Computed values

When MgSe [#59] is calculated with r2SCAN+rVV10, the band gap pressure coefficient is 93.9 meV/GPa, the computed V(dE_g/dV) is -2.73 eV, the computed a_V (lowest direct gap) is -2.73 eV and the bulk modulus (K) is 29.0 GPa. When MgSe (Fm-3m) is measured, the bulk modulus is 62.8 GPa (powder, energy-dispersive X-ray diffraction under pressure).
We ran r²SCAN on MgBeSe2 [I-42d] and found that its band gap pressure coefficient is -41.7 meV/GPa, its computed V(dE_g/dV) is 2.59 eV, its computed a_V (lowest direct gap) is 2.59 eV and its bulk modulus (K) is 62.3 GPa.
We ran r²SCAN on AgCaF₆ [#2] and found that its band gap pressure coefficient is 8.9 meV/GPa, its computed V(dE_g/dV) is -0.36 eV, its computed a_V (lowest direct gap) is -0.42 eV, its volume dependence of the magnetic moment, ∂ln m/∂ln V is 0.01 and its bulk modulus (K) is 41.0 GPa.
When Ba₂CuMnP₄O₁₄ [#1] is calculated with r2SCAN+U, the band gap pressure coefficient is -7.1 meV/GPa, the computed V(dE_g/dV) is 0.38 eV, the computed a_V (lowest direct gap) is 0.37 eV, the volume dependence of the magnetic moment, ∂ln m/∂ln V is 0.04 and the bulk modulus (K) is 53.0 GPa.